DFT results

Calculations on W$_6$MoCr in P4/mmm, tetragonal with r²SCAN (remark: metallic, and in good metals electrons carry most of the heat) yield a Pugh's ratio B/G of 2.06, a longitudinal wave speed c$_L$ of 5.45 km/s, a transverse wave speed c$_T$ of 2.96 km/s, a mean sound speed of 3.30 km/s, a Debye temperature of 396 K and a κ$_{min}$ of 1.0 W/m-K.
With r2SCAN+rVV10, we obtain for Zr(0001) on La2O3(0001) (A-type sesquioxide structure) (remark: this method failed a lab check: a work of adhesion's change between two substrates) a separation work of 1.71 J m⁻², a work of adhesion (lesser of the work of separation and twice the metal surface energy) of 1.71 J m⁻² and a contact angle (CA) of 97 deg.
Calculations on HfSiO4 in I41/amd with r²SCAN yield a crystal elongation from the Wulff construction of 1.425, a Wulff shape flatness of 1, a fractional area of the dominant set of symmetry-equivalent faces on the Wulff polyhedron of 53 %, an area-weighted mean surface energy from the Wulff construction of 1.41 J m⁻², a formation energy of a 5-nanometer particle of -3.324 eV/atom and a Wulff shape sphericity Ψ of 0.90.
With GGA-PBEsol, we obtain for SrRuP in P4/nmm, tetragonal (-2.4% biaxial strain in the (001) plane) a calculated bandgap of 0.0 eV.
With r2SCAN+SOC, we obtain for SrAgP in P63/mmc (remark: The undoped crystal's own electrons and holes change the coefficient by 10 μV/K or more up to 10¹⁸ per cm³ at 600 K and up to 10¹⁹ at 900 K, and the second set's often at heavier doping and lower temperature too. Those values hang on the gap, and on giving electrons and holes the same relaxation time. r2SCAN usually makes a gap too narrow. HSE06 gives these bands a gap of 0.89 eV) an intrinsic Seebeck coefficient at 300 K with DOS scattering of 604 uV/K, an intrinsic Seebeck coefficient at 600 K with DOS scattering of 466 uV/K and an intrinsic Seebeck coefficient at 900 K with DOS scattering of 332 uV/K.
With r2SCAN+U, we obtain for CaMn2AsO4 in C2 a modulus of hydrostatic compression of 85.1 GPa.
With r²SCAN, we obtain for the (100) surface of pyrite-type ZnSe2 in Pa-3 (ending in Se over Zn, from the bulk band edges) a surface EA of 3.9 eV.
Calculations on CoAsS (cobalt sulfarsenide) in Pca2$_1$, orthorhombic with r²SCAN yield a ∂E$_g$/∂p of 5.2 meV/GPa, a calculated band-gap deformation potential dE_g/d ln V of -0.75 eV, a calculated direct-gap volume deformation potential a$_V$ of -0.37 eV and a modulus of hydrostatic compression of 143 GPa.
With r2SCAN+rVV10, we obtain for Ag4CuCl5 in R3m an atomic volume of 23 Å³/atom.
Calculations on Ba$_4$Se in Pm$\bar{3}$m, cubic with r2SCAN+rVV10 yield a Drude plasma frequency of 1.86 eV, a √⟨v_F²⟩ of 2.60 ×10⁵ m/s and a product of electrical resistivity ρ and carrier mean free path λ of 38.0 ×10⁻¹⁶ Ω m².
With HSE, we obtain for Bi incorporated on the Au sublattice (BiAu) in Mn$_2$AuS$_4$ in Fd$\bar{3}$m, cubic (1 in 4) a total spin magnetic moment of the cell of 22 μB and a highest spin magnetic moment among all atomic sites of 3.744 μB.
With revTPSS, we obtain for olivine cadmium orthogermanate an atomic volume of 14 Å³/atom. Measurements on Cd2GeO4 (Pnma) find a volume of 13.54 Å³/atom (diffraction).